Experimentally, KCl (Fm-3m) at ambient pressure has a volume of 31.15 Å³/atom (diffraction). With PET-OMAD-S (machine-learned potential), we obtain for sylvite (KCl) (at 4 GPa) a volume of 26.1 Å3/atom.
When ScB2 (P6/mmm) is measured, the volume is 10.08 Å³/atom (diffraction). Calculations on AlB2-type ScB2 in P6/mmm with PET-OMAD-S (machine-learned potential) yield a volume of 9.8 Å3/atom.
With PET-OMAD-S (machine-learned potential), we obtain for Mg3CdTe4 in P-43m a volume of 33.5 Å3/atom.
In experiments on YC2 (I4/mmm), the volume is 13.95 Å³/atom (diffraction). With SevenNet-0 (machine-learned potential), we obtain for tetragonal YC2 in I4/mmm a volume of 14.1 Å3/atom.